{"compound": "K3Ce2MgS6", "space_group": "C2/m", "method": "r2SCAN+rVV10", "energy above the ground-state hull [meV/atom]": 13, "atomisation energy per atom [eV atom⁻¹]": 4.55, "total density of states (TDOS) at EF [per eV per atom]": 0.89, "Sommerfeld constant without mass enhancement [mJ/(mol K²)]": 25.2, "density ρ [g/cc]": 3.30}
{"compound": "ReCl5", "space_group": "No. 14", "method": "r2SCAN+rVV10", "energy above the ground-state hull [meV/atom]": 0.0, "atomisation energy per atom [eV atom⁻¹]": 3.28, "total density of states (TDOS) at EF [per eV per atom]": 0.49, "Sommerfeld constant without mass enhancement [×10⁻⁴ k_B/K per atom]": 1.38, "density ρ [g/cc]": 4.13, "formation enthalpy with spin-orbit coupling [eV atom⁻¹]": -0.852, "measured": "density 3.9 g/cm³ (monoclinic), formation enthalpy -89 kcal/mol, or -0.643 eV/atom (single crystal, 298 K)"}
{"compound": "EuLuAuTe3", "space_group": "No. 11", "method": "r2SCAN+rVV10", "energy above the ground-state hull [meV/atom]": 9, "atomisation energy per atom [eV atom⁻¹]": 4.36, "total density of states (TDOS) at EF [per eV per atom]": 0.23, "Sommerfeld constant without mass enhancement [mJ/(mol K²)]": 3.24, "density ρ [g/cc]": 8.65, "formation enthalpy with spin-orbit coupling [eV atom⁻¹]": -1.299}
{"compound": "Ta3MoCo2", "space_group": "Fmm2", "method": "DFT (r2SCAN)", "energy above the ground-state hull [meV/atom]": 85, "atomisation energy per atom [eV atom⁻¹]": 6.61, "total density of states (TDOS) at EF [per eV per atom]": 0.79, "Sommerfeld constant without mass enhancement [mJ/(mol K²)]": 11.22, "density ρ [g/cc]": 14.02, "formation enthalpy with spin-orbit coupling [eV atom⁻¹]": -0.130}
{"compound": "PdAu3", "space_group": "No. 139", "method": "DFT (r2SCAN)", "energy above the ground-state hull [meV/atom]": 0.0, "atomisation energy per atom [eV atom⁻¹]": 3.68, "total density of states (TDOS) at EF [per eV per atom]": 0.30, "Sommerfeld constant without mass enhancement [mJ/(mol K²)]": 2.80, "density ρ [g/cc]": 17.21, "formation enthalpy with spin-orbit coupling [eV atom⁻¹]": -0.099, "measured": "PdAu3 (alloy, Fm-3m): formation enthalpy -32 kJ/mol (298 K, direct reaction calorimetry)"}
{"compound": "K4Pu3HfTe8", "space_group": "No. 166", "method": "r2SCAN+rVV10", "energy above the ground-state hull [meV/atom]": 2, "atomisation energy per atom [eV atom⁻¹]": 3.96, "total density of states (TDOS) at EF [per eV per atom]": 0.53, "Sommerfeld constant without mass enhancement [mJ/(mol K²)]": 20.0, "density ρ [g/cc]": 6.12, "formation enthalpy with spin-orbit coupling [eV atom⁻¹]": -1.331}
{"compound": "Zn2Ga3Al4", "space_group": "No. 12", "method": "DFT (r2SCAN)", "energy above the ground-state hull [meV/atom]": 80, "atomisation energy per atom [eV atom⁻¹]": 2.79, "total density of states (TDOS) at EF [per eV per atom]": 0.34, "Sommerfeld constant without mass enhancement [mJ/(mol K²)]": 7.29, "density ρ [g/cc]": 5.16}
{"compound": "La3PdPt3", "space_group": "No. 44", "method": "DFT (r2SCAN)", "energy above the ground-state hull [meV/atom]": 33, "atomisation energy per atom [eV atom⁻¹]": 5.84, "total density of states (TDOS) at EF [per eV per atom]": 0.63, "Sommerfeld constant without mass enhancement [mJ/(mol K²)]": 10.43, "density ρ [g/cc]": 10.79, "formation enthalpy with spin-orbit coupling [eV atom⁻¹]": -1.102}
{"compound": "Ag2V3TeS6", "space_group": "No. 6", "method": "DFT (r2SCAN)", "energy above the ground-state hull [meV/atom]": 0.0, "atomisation energy per atom [eV atom⁻¹]": 4.15, "total density of states (TDOS) at EF [per eV per atom]": 0.17, "Sommerfeld constant without mass enhancement [mJ/(mol K²)]": 4.8, "density ρ [g/cc]": 5.27, "formation enthalpy with spin-orbit coupling [eV atom⁻¹]": -0.836}
{"compound": "Y3NiPt2Pb3", "space_group": "No. 189", "method": "DFT (r2SCAN)", "energy above the ground-state hull [meV/atom]": 0.0, "atomisation energy per atom [eV atom⁻¹]": 4.94, "total density of states (TDOS) at EF [per eV per atom]": 0.42, "Sommerfeld constant without mass enhancement [mJ/(mol K²)]": 8.82, "density ρ [g/cc]": 11.25, "formation enthalpy with spin-orbit coupling [eV atom⁻¹]": -0.838}
{"compound": "La4CuAu2Sb8", "space_group": "I-42m", "method": "r2SCAN+rVV10", "energy above the ground-state hull [meV/atom]": 21, "atomisation energy per atom [eV atom⁻¹]": 4.30, "total density of states (TDOS) at EF [per eV per atom]": 0.39, "Sommerfeld constant without mass enhancement [mJ/(mol K²)]": 13.8, "density ρ [g/cc]": 8.12, "formation enthalpy with spin-orbit coupling [eV atom⁻¹]": -0.904}
{"compound": "La2Pd2GeBi", "space_group": "P-6m2", "method": "DFT (r2SCAN)", "energy above the ground-state hull [meV/atom]": 81, "atomisation energy per atom [eV atom⁻¹]": 4.68, "total density of states (TDOS) at EF [per eV per atom]": 0.58, "Sommerfeld constant without mass enhancement [mJ/(mol K²)]": 8.16, "density ρ [g/cc]": 8.48, "formation enthalpy with spin-orbit coupling [eV atom⁻¹]": -0.967}
{"compound": "LaCoP2", "space_group": "No. 129", "method": "DFT (r2SCAN)", "energy above the ground-state hull [meV/atom]": 132, "atomisation energy per atom [eV atom⁻¹]": 4.89, "total density of states (TDOS) at EF [per eV per atom]": 0.39, "Sommerfeld constant without mass enhancement [mJ/(mol K²)]": 3.72, "density ρ [g/cc]": 5.95}
{"compound": "La6RuGe2", "space_group": "No. 189", "method": "DFT (r2SCAN)", "energy above the ground-state hull [meV/atom]": 57, "atomisation energy per atom [eV atom⁻¹]": 4.77, "total density of states (TDOS) at EF [per eV per atom]": 0.77, "Sommerfeld constant without mass enhancement [mJ/(mol K²)]": 16.38, "density ρ [g/cc]": 6.98}
{"compound": "KOs2O8", "space_group": "No. 2", "method": "r2SCAN+rVV10", "energy above the ground-state hull [meV/atom]": 13, "atomisation energy per atom [eV atom⁻¹]": 4.94, "total density of states (TDOS) at EF [per eV per atom]": 0.35, "Sommerfeld constant without mass enhancement [mJ/(mol K²)]": 8.9, "density ρ [g/cc]": 5.31, "formation enthalpy with spin-orbit coupling [eV atom⁻¹]": -1.219}
{"compound": "ScZrPtGa", "space_group": "No. 38", "method": "DFT (r2SCAN)", "energy above the ground-state hull [meV/atom]": 66, "atomisation energy per atom [eV atom⁻¹]": 5.52, "total density of states (TDOS) at EF [per eV per atom]": 0.68, "Sommerfeld constant without mass enhancement [mJ/(mol K²)]": 6.40, "density ρ [g/cc]": 8.74, "formation enthalpy with spin-orbit coupling [eV atom⁻¹]": -0.951}
{"compound": "CaThB8", "space_group": "Cmmm", "method": "DFT (r2SCAN)", "energy above the ground-state hull [meV/atom]": 0.0, "atomisation energy per atom [eV atom⁻¹]": 6.32, "total density of states (TDOS) at EF [per eV per atom]": 0.16, "Sommerfeld constant without mass enhancement [mJ/(mol K²)]": 3.8, "density ρ [g/cc]": 5.61, "formation enthalpy with spin-orbit coupling [eV atom⁻¹]": -0.564}
{"compound": "Na3PaZr2Se6", "space_group": "No. 2", "method": "DFT (r2SCAN)", "energy above the ground-state hull [meV/atom]": 44, "atomisation energy per atom [eV atom⁻¹]": 4.55, "total density of states (TDOS) at EF [per eV per atom]": 0.24, "Sommerfeld constant without mass enhancement [mJ/(mol K²)]": 6.7, "density ρ [g/cc]": 5.56, "formation enthalpy with spin-orbit coupling [eV atom⁻¹]": -1.536}
{"compound": "Zr6C5", "space_group": "No. 15", "method": "DFT (r2SCAN)", "energy above the ground-state hull [meV/atom]": 0.0, "atomisation energy per atom [eV atom⁻¹]": 7.54, "total density of states (TDOS) at EF [per eV per atom]": 0.26, "Sommerfeld constant without mass enhancement [mJ/(mol K²)]": 6.6, "density ρ [g/cc]": 6.39}
{"compound": "Ti4CoNi", "space_group": "No. 123", "method": "DFT (r2SCAN)", "energy above the ground-state hull [meV/atom]": 9, "atomisation energy per atom [eV atom⁻¹]": 4.95, "total density of states (TDOS) at EF [per eV per atom]": 0.73, "Sommerfeld constant without mass enhancement [mJ/(mol K²)]": 10.26, "density ρ [g/cc]": 5.93}
{"compound": "Ru2HfAl", "space_group": "No. 123", "method": "DFT (r2SCAN)", "energy above the ground-state hull [meV/atom]": 13, "atomisation energy per atom [eV atom⁻¹]": 6.43, "total density of states (TDOS) at EF [per eV per atom]": 0.47, "Sommerfeld constant without mass enhancement [mJ/(mol K²)]": 4.44, "density ρ [g/cc]": 11.19, "formation enthalpy with spin-orbit coupling [eV atom⁻¹]": -0.796}
{"compound": "La8FeNi2", "space_group": "No. 12", "method": "DFT (r2SCAN)", "energy above the ground-state hull [meV/atom]": 120, "atomisation energy per atom [eV atom⁻¹]": 4.13, "total density of states (TDOS) at EF [per eV per atom]": 0.97, "Sommerfeld constant without mass enhancement [mJ/(mol K²)]": 25.2, "density ρ [g/cc]": 6.10}
{"compound": "LaAu4As", "space_group": "No. 216", "method": "DFT (r2SCAN)", "energy above the ground-state hull [meV/atom]": 145, "atomisation energy per atom [eV atom⁻¹]": 3.88, "total density of states (TDOS) at EF [per eV per atom]": 0.05, "Sommerfeld constant without mass enhancement [mJ/(mol K²)]": 0.72, "density ρ [g/cc]": 13.28, "formation enthalpy with spin-orbit coupling [eV atom⁻¹]": -0.474}
{"compound": "CaNi6Ge4", "space_group": "No. 187", "method": "DFT (r2SCAN)", "energy above the ground-state hull [meV/atom]": 3, "atomisation energy per atom [eV atom⁻¹]": 4.53, "total density of states (TDOS) at EF [per eV per atom]": 0.43, "Sommerfeld constant without mass enhancement [mJ/(mol K²)]": 11.1, "density ρ [g/cc]": 7.64}